| compound | space group | case | functional | calculated energy gap [eV] | measured |
|---|---|---|---|---|---|
| La2Zr2O7 | Fd-3m | - | DFT (LDA) | 3.85 | - |
| LiGaSi2N4 | Pc | - | DD-r2SCANH with spin-orbit coupling | 6.22 | - |
| LiScS2 | P-3m1 | - | hybrid DFT (HSE06) | 2.36 | - |
| CsNaTe2 | I4/mcm | - | hybrid DFT (HSE06) | 1.43 | - |
| Pt2Si | I4/mmm | +3% biaxial strain in the (001) plane | DFT (r2SCAN) | 0.00 | - |
| defect chalcopyrite CdGa2S4 | I-4 | - | DD-RSH-CAM with spin-orbit coupling | 3.99 | band gap = 3.44 eV (single crystal, photoelectric measurements) |
| RbCaBi | P4/nmm | - | DFT (r2SCAN) | 1.39 | - |
| moissanite-6H (SiC) | - | uniaxial strain ε = +3% along [0001] | PBE+D3(BJ) | 1.88 | unstrained SiC (6H, P63mc): band gap = 3.02 eV |
| Si3CGe2 | P3m1 | under 2 GPa pressure | DFT-PBEsol | 0.00 | - |
| PtS | P42/mmc | -4.5% biaxial strain in the (001) plane, other dimensions held | HSE06@PBE | 1.40 | unstrained PtS (P42/mmc): band gap = 0.64 eV (thermal gap) |
| geikielite (MgTiO3) | R-3 | constrained to the MgGeO3 lattice | DFT (LDA) | 3.62 | unstrained MgTiO3 (R-3): band gap = 3.7 eV (298 K) |
| ZrN | Fm-3m | on the lattice of ZrC | DFT (r2SCAN) | 0.00 | unstrained ZrN (Fm-3m): band gap = 0 eV (a metal, no gap) |
| LiI | Fm-3m | under 2 GPa pressure | GW (G0W0 from PBE) | 5.96 | LiI (Fm-3m) at ambient pressure: band gap = 6.0 eV |
| ordered NbWSe3.5Te0.5 | Cm | (100) in-plane biaxial strain of -1.5% | DFT (LDA) | 0.00 | - |
| ordered Cd0.5Zn0.5Se | P-4m2 | uniaxial strain ε = -1% along [001] | HSE06@PBE | 1.75 | unstrained Cd0.5Zn0.5Se (alloy, F-43m): band gap = 2.1 eV (experimental value quoted from Adachi's 2009 compilation) |
| InAlO3 | P63/mmc | - | hybrid DFT (HSE06) | 4.06 | - |
| AgBi2FeS5 | P2/m | - | DFT (r2SCAN) | 0.91 | - |
| RbAu(IO3)4 | C2 | - | DFT (r2SCAN) | 2.64 | band gap = 2.5 eV |
| LaTi2O5F | P1 | - | DFT-PBEsol | 3.21 | - |
| cubic perovskite CsCdF3 | Pm-3m | - | PBE0 | 6.12 | - |
| wurtzite ZnS | P63mc | +1% biaxial strain in the (0001) plane | hybrid DFT (HSE06) | 3.54 | unstrained ZnS (2H, P63mc): band gap = 3.91 eV (2 K, gap at Gamma) |
| (HF)(NF3) | P2_1 | - | r2SCAN+D4 | 7.34 | - |
| Sr2ZnN2 | I4/mmm | - | DFT-PBE | 0.84 | - |
| Ba2BiVO6 | Cmc2_1 | - | hybrid DFT (HSE06) | 4.03 | - |
| ordered Cs2BeTe0.5S1.5 | Pmc2_1 | - | HSEsol | 3.17 | - |
| SrPbCl4 | Pmn2_1 | - | r2SCAN+rVV10 | 4.31 | - |
| Sr(N3)2 | I422 | - | DD-RSH-CAM with spin-orbit coupling | 7.16 | - |
| ZrNb2N3 | I4/mmm | constrained to the TiNb2N3 lattice | DFT (LDA) | 0.00 | - |
| sulvanite Cu3NbSe4 | P-43m | - | r2SCAN+rVV10 | 1.51 | band gap = 2.17 eV (powder, diffuse reflectance edge) |
| KSbS2 | C2/c | - | HSE06+D3 | 2.06 | band gap = 1.67 eV (polycrystal, 300 K, database entry flagged as not calculated) |
| BiScInN3 | I4mm | - | DFT-PBE | 0.00 | - |
| Ba2PdO3 | Immm | - | DFT-PBEsol | 0.00 | - |